Simulation summary

formula & space group & case & functional & atomic volume [Å³ per atom] & experiment \\
\hline
AuInS$_2$ (gold indium sulfide) & P4$_2$/m & -0.5% (001) biaxial strain & hybrid DFT (HSE06) & 34.2 & - \\
Ba6SbP2Cl3 & C2/m & - & r2SCAN+rVV10 & 36.3 & - \\
hexagonal close-packed elemental tantalum & - & - & SCAN & 18.1 & Ta (P-421m): volume 18.41 Å³/atom (diffraction) \\
intermetallic Ni$_2$AgCu$_5$ & Pmm2 & uniaxial [100] strain of -1% & hybrid DFT (HSE06) & 12.2 & - \\